First-principles data

r²SCAN gives orthorhombic FeB<sub>4</sub> a calculated band gap of 0.0 eV. As measured, FeB4 (Pnnm) has a band gap of 0 eV (a metal, no gap).
r²SCAN predicts that YFeB14 (space group Imma) has a calculated band gap of 0.0 eV.